Simulation summary

Calculations on Cs4Rb3NaH8 (space group R-3m, no. 166) with r2SCAN+rVV10 yield a volume of 26.9 Å³ per atom.
Measurements on BN (F-43m) find a volume of 5.91 Å³/atom (diffraction). With rev-vdW-DF2, we obtain for BN (space group P-6m2, no. 187) a volume of 8.9 Å³ per atom.
With rev-vdW-DF2, we obtain for Ga2PN (space group P4/mmm) (+1.2% biaxial strain in the (001) plane) a volume of 13.8 Å³ per atom.
With HISS, we obtain for Cu2Al3 (space group Fmmm, no. 69) a volume of 14.1 Å³ per atom.
With HSE06, we obtain for stannite Ag2CdGeSe4 a volume of 26.6 Å³ per atom.
Calculations on Li3NpO4 (space group Fmmm) with PBEsol yield a volume of 10.3 Å³ per atom.
Calculations on GaAl6N4As3 (space group R3m, no. 160) with r2SCAN yield a volume of 15.2 Å³ per atom.
In experiments on CaSnO3 (Pnma), the volume is 12.42 Å³/atom (diffraction). With vdW-DF3-opt2, we obtain for orthorhombic CaSnO3 a volume of 12.5 Å³ per atom.
Calculations on CoCuAs (space group P4/nmm) with PBEsol yield a volume of 12.7 Å³ per atom.
Calculations on Fe2PtAl3 (space group P4/mmm, no. 123) with PBEsol yield a volume of 12.3 Å³ per atom.
Calculations on NaV5Se8 (space group Cm, no. 8) with r2SCAN yield a volume of 21.0 Å³ per atom.
Calculations on MnSnF4 (space group C2/c, no. 15) with r2SCAN+U yield a volume of 14.7 Å³ per atom.
With r2SCAN+U, we obtain for Ba2CoPaO6 (space group Fm-3m, no. 225) a volume of 14.0 Å³ per atom.
Calculations on C11H15N5O6 (space group P2_1, no. 4) with r2SCAN+rVV10 yield a volume of 8.6 Å³ per atom.
With r2SCAN, we obtain for Y4PdPS2 (space group P2/m, no. 10) a volume of 22.4 Å³ per atom.
With r2SCANh, we obtain for InGa7O12 (space group P-1, no. 2) a volume of 10.8 Å³ per atom.
Calculations on Pd2AsTe (space group P-6m2, no. 187) with r2SCAN yield a volume of 19.6 Å³ per atom.
Calculations on MoNiPt2 (space group I4/mmm, no. 139) with r2SCAN yield a volume of 14.0 Å³ per atom.
Calculations on In3NP2 (space group P3m1, no. 156) ((0001)-plane biaxial strain: +0.8%) with r2SCAN yield a volume of 22.4 Å³ per atom.
Calculations on NaTeAsO5 (space group P-1, no. 2) with PBEsol yield a volume of 14.6 Å³ per atom.
With r2SCAN+U, we obtain for Sc6PuO12 (space group R-3, no. 148) a volume of 11.8 Å³ per atom.
Calculations on CsCaVO4 (space group P2_1/m, no. 11) with r2SCAN yield a volume of 18.7 Å³ per atom.
Calculations on AgInTeS (space group I2_12_12_1, no. 24) with r2SCAN yield a volume of 28.9 Å³ per atom.
With HSE06, we obtain for Fr2Tl2I3Br (space group Pm, no. 6) (uniaxial strain ε = +2% along [001]) a volume of 51.5 Å³ per atom.